We ran DFT-HSE06 on Ga$_{4}$BP$_{5}$ in R3m and found that its volume is 18.6 Å³/atom.
When Nb$_{2}$VO$_{5}$ in C2/c is calculated with r²SCAN+U, the volume is 11.7 Å³/atom.
When FeSi-type RuSi in P213 (+0.75% biaxial strain in the (111) plane) is calculated with DFT-PBEsol, the volume is 13.0 Å³/atom.
When Pt$_{6}$In in R$\bar{3}$ is calculated with PET-OMat-S (machine-learned potential), the volume is 16.5 Å³/atom.
When FePt4Zn in P4/mmm (-4.5% biaxial strain in the (001) plane) is calculated with PET-OMat-S (machine-learned potential), the volume is 13.9 Å³/atom.
We ran DFT-r2SCAN on GaCr$_{2}$Se$_{4}$ in Fd$\bar{3}$m and found that its volume is 21.6 Å³/atom.
Experimentally, unstrained TaRu (P4/mmm) has a volume of 15.37 Å³/atom (diffraction). We ran TPSS on TaRu in P4/mmm (-1% biaxial strain in the (100) plane) and found that its volume is 15.6 Å³/atom.
We ran DFT-r2SCAN on TiV$_{2}$Pd$_{9}$ in P4/mmm and found that its volume is 14.7 Å³/atom.
As measured, RbSbBrF3 (P-1) has a volume of 22.29 Å³/atom (diffraction). When RbSbBrF$_{3}$ in P$\bar{1}$ is calculated with DFT-r2SCAN, the volume is 22.5 Å³/atom.
We ran DFT-PBEsol on Ti$_{4}$Ru$_{3}$Cu in C2/m and found that its volume is 14.1 Å³/atom.
Experiment gives C8H4Cu3IN8 (C2/m) a volume of 11.94 Å³/atom (220 K, diffraction). We ran r²SCAN+rVV10 on C$_{8}$H$_{4}$Cu$_{3}$IN$_{8}$ in C2/m and found that its volume is 11.4 Å³/atom.
We ran rev-vdW-DF2 on Sr3As2O8 in R-3m and found that its volume is 14.1 Å³/atom.
We ran DFT-PBEsol on Au2CuIn2Sn in R3m and found that its volume is 21.6 Å³/atom.
We ran DFT-r2SCAN on Ti$_{6}$Ir$_{7}$Ga$_{16}$ in Fm$\bar{3}$m and found that its volume is 15.4 Å³/atom.
We ran DFT-HSE06 on chalcopyrite GaAlN$_{2}$ (under biaxial strain of -1.5% in the (001) plane) and found that its volume is 10.7 Å³/atom.
When unstrained Ti (P63/mmc) is measured, the volume is 17.64 Å³/atom (diffraction). We ran MEAM (force field) on Ti in R-3m (-1.6% uniaxial strain along [1-100]) and found that its volume is 17.5 Å³/atom.
When CuInSb$_{2}$S$_{5}$ in Cmc2$_{1}$ is calculated with DFT-r2SCAN, the volume is 22.3 Å³/atom.
When In5Ga2Sb3As4 in R3m is calculated with DFT-r2SCAN, the volume is 29.6 Å³/atom.
Experimentally, Mg2Cu (Fddd) has a volume of 18.22 Å³/atom (diffraction). When Mg$_{2}$Cu in Fm$\bar{3}$m is calculated with vdW-DF2, the volume is 21.5 Å³/atom.
When K$_{2}$V$_{3}$O$_{8}$ in P4bm is calculated with r²SCAN+U, the volume is 16.0 Å³/atom.
We ran DFT-r2SCAN on LaRhAu2 in I4/mmm and found that its volume is 19.8 Å³/atom.
When unstrained Si (Ia-3) is measured, the volume is 18.26 Å³/atom (diffraction). We ran PET-MAD-S 1.6 (machine-learned potential) on Si-III (uniaxial strain ε = +1.2% along [111]) and found that its volume is 18.5 Å³/atom.
When CH$_{2}$P$_{4}$ in P1 is calculated with r²SCAN+D3(BJ), the volume is 19.1 Å³/atom.
We ran r²SCAN+rVV10 on SbAsSe3 in Pnma and found that its volume is 25.8 Å³/atom.